Reported measurements

NaVS2 (R3m, hexagonal axes, Z = 3, diffraction) was studied experimentally, and its cell volume equals 203.8 Å³.
TiCl3 (α, BiI3 type, R-3, hexagonal axes, Z = 6) was studied experimentally, and its cell volume equals 567.6 Å³.